DFT results

- KWO(P2O7) (P21/c): r²SCAN+U K 3p electron count per atom (filled states) 6.0, K 3p-band center vs. VBM (occupied states) -12.31 eV, W 5d electron count per atom (filled states) 3.3, W 5d-band center vs. VBM (occupied states) -4.84 eV, P 3p electron count per atom (filled states) 1.1, P 3p-band center vs. VBM (occupied states) -6.95 eV
- α-aluminum(III) oxide (R-3c), hydrogen-oxygen pair (H_i–O_i): r2SCAN metastable (+1/0) level relative to the valence band maximum 2.73 eV, metastable (0/−1) level relative to the valence band maximum 2.67 eV, metastable (−1/−2) level relative to the valence band maximum 6.94 eV
- Sc4InN3 (P63/mmc): r²SCAN+rVV10 Wulff-averaged surface energy 1.86 J m⁻², relative area of the most exposed facet family in the Wulff construction 44 %, Wulff shape flatness 1, elongation of the Wulff shape 1.17, equilibrium morphology sphericity 0.93, ΔE_f (5 nm particle) -1.626 eV per atom
- Cu4PbGeS4Se2 (Cm): r²SCAN+rVV10 density of states within about 0.4 eV of the Fermi energy 0.302 states/eV per atom
- NaCrGe2O6 pyroxene: r²SCAN+U magnetic Curie temperature 11 K, magnetic transition temperature from mean-field theory (MFT) 23 K, θ_CW 23 K, magnon band width 8.0 meV, spin wave stiffness parameter D_sw 7.7 meV Å², exchange stiffness A 0.08 pJ/m [measured: Curie temperature = 6 K (by magnetometry, on a powder), Curie-Weiss temperature = 11.8 K (from the magnetic susceptibility, on a polycrystal)]
- Rb2SnCl6 (Fm-3m): the RPA on formation and cohesion (on r²SCAN's orbitals) (remark: from white Sn) energy of formation from the elements within the RPA -1.75 eV per atom [measured: formation enthalpy = -1529 kJ/mol (powder, 298 K, solution calorimetry)]
- Na3ScAs2Se6 (C2/m): r2SCAN electron effective mass 0.52 m0
- Hf3Co2Zn3 (P-62m): r2SCAN maximum spin moment within an atomic sphere 0.78 μ_B, average spin splitting in the highest 1 eV of occupied states 0.023 eV, mean spin-splitting energy over the first 1 eV of the unoccupied bands 0.012 eV, maximum spin polarisation of the current 0.0 %, energy by which the best altermagnetic configuration is favored over the best non-altermagnetic one 4.2 meV per magnetic atom
- Y2IrGe6 (Cmce), 193Ir Mössbauer spectrum: r2SCAN iridium isomer shift referenced to metallic iridium -0.08 mm/s
- WSe2/InSe bilayer: r²SCAN+rVV10 with HSE06 band edges E_c(WSe2) - E_c(InSe) 0.521 eV
- SnBi4S7 (P-3m1), +2.4% uniaxial strain along [11-20]: rVV10 lowest optical phonon frequency at Γ (imaginary shown as negative) 16.29 cm-1
- bismuth(III) iodide (P-31m), magnesium at the bismuth position, in equilibrium with the phases into which the crystal would decompose: r²SCAN+rVV10 with HSE06 band edges (remark: further charges may be stable) E_form at the VBM (q = +1) 1.45 eV, E_form at the VBM (q = 0) 1.19 eV, E_form at the VBM (q = -1) 2.01 eV
- Ca5LaMg4 (P4/mmm): r2SCAN (remark: metallic, and in good metals electrons carry most of the heat) Pugh ratio (K/G) 1.62, speed of longitudinal sound waves 4.54 km/s, v_t 2.65 km/s, Debye-averaged speed of sound 2.93 km/s, θ_D 271 K, κ_L,min 0.53 W m-1 K-1
- BaSr2AlO4F (I4/mcm), -2.4% biaxial strain in the (110) plane: HSE06 cell length a 6.881 angstrom, c-axis length 10.93 angstrom, theoretical density 5.429 g/cm³, avg. NN distance r_NN 2.112 angstrom, shortest F–X distance (X in the first shell) 2.517 angstrom, longest F–neighbour distance in the first coordination sphere 3.124 angstrom
- FePtP (P4/nmm): HSE06 lowest optical phonon frequency at Γ (imaginary shown as negative) 44.21 cm-1
- In2AsSe (P4/mmm): r2SCAN (remark: metallic, and in good metals electrons carry most of the heat) Pugh ratio (K/G) 1.75, speed of longitudinal sound waves 4.20 km/s, v_t 2.39 km/s, Debye-averaged speed of sound 2.66 km/s, θ_D 276 K, κ_L,min 0.61 W m-1 K-1